Calculated properties

| Crystal | Symmetry | System | Method | Remark | Sommerfeld coefficient γ [mJ/(mol K²)] | expt. |
|---|---|---|---|---|---|---|
| Co9NiIr2 | P-62m | - | PBEsol+DMFT | - | 165.5 | - |
| CoNiW2P4 | P-3m1 | +1.5% [0001]/[1-100] shear strain | PBEsol+DMFT | - | 7.464 | - |
| WVS4 | Cmm2 | - | PBEsol+DMFT | - | 7.824 | - |
| Au6NiBi | P4/mmm | - | PBEsol+DMFT | - | 9.648 | - |
| Zr5Mo | Cmmm | at 16 GPa | PBEsol+DMFT | - | 17.856 | - |
| HfFe2B2 | I4/mmm | - | PBEsol+DMFT | - | 28.560 | - |
| Mg2NiGa3 | R-3m | - | PBEsol+DMFT | - | 5.196 | - |
| NiAgTe | P4/nmm | - | PBEsol+DMFT | - | 5.334 | - |
| Ti2MoSn | P4/mmm | - | PBEsol+DMFT | - | 6.656 | - |
| Co5Pd2 | C2/m | - | PBEsol+DMFT | - | 176.82 | - |
| IrPdSi | F-43m | - | PBEsol+DMFT | - | 2.646 | - |
| In2CuTiS4 | Amm2 | - | PBEsol+DMFT | - | 15.504 | - |
| MgCoCuZn | Pmmm | - | PBEsol+DMFT | - | 6.488 | - |
| SrNiAuCd | R3m | - | PBEsol+DMFT | - | 5.636 | - |
| Ba2CuO3 | Immm | +1.2% (001) biaxial strain | PBEsol+DMFT | - | 1.938 | - |
| RuPd2NiGe2 | P-4m2 | - | PBEsol+DMFT | - | 14.352 | - |
| RuIr3Co (001) surface | C2/m | 10.1 Å thin film | PBEsol+DMFT | - | 23.555 | - |
| Ir3RhPt2 | P3m1 | - | PBEsol+DMFT | doubtful: the result may have an error that comes from the set-up or the analysis | 26.574 | - |
| Ba2Ru3O10 | C2/m | - | PBEsol+DMFT | - | 37.30 | - |
| IrFe6Ru2 | Immm | - | PBEsol+DMFT | - | 72.099 | - |
| CaRuCuSi2 | I-4m2 | - | PBEsol+DMFT | - | 6.620 | - |
| V6NO | R-3 | - | PBEsol+DMFT | - | 20.576 | - |
| Sc2TiGa | P4/mmm | on the lattice of Sc2HfGa | PBEsol+DMFT | - | 11.852 | - |
| TaRh | P4/mmm | - | PBEsol+DMFT | - | 3.526 | - |
| 1T''-VTe2 | C2/m | - | PBEsol+DMFT | - | 9.471 | - |
| Nb2Mn2FeAl | Cmcm | - | PBEsol+DMFT | - | 91.32 | - |
| Fe3Si | P63/mmc | (0001) surface, 8.1 Å film | PBEsol+DMFT | - | 84.36 | - |
| Zr3PdAl3Ge2 | P-62m | - | PBEsol+DMFT | - | 20.790 | - |
| delafossite PdCoO2 | R-3m | +0.5% uniaxial strain along [0001] | PBEsol+DMFT | - | 1.468 | unstrained PdCoO2 (R-3m): Sommerfeld coefficient 1.28 mJ/(mol K²) |
| Rh2Ni | C2/m | - | PBEsol+DMFT | - | 25.422 | - |
| FeP | C2/m | - | PBEsol+DMFT | - | 3.718 | - |
| RuNiGe2Si2 | R-3m | - | PBEsol+DMFT | - | 6.012 | - |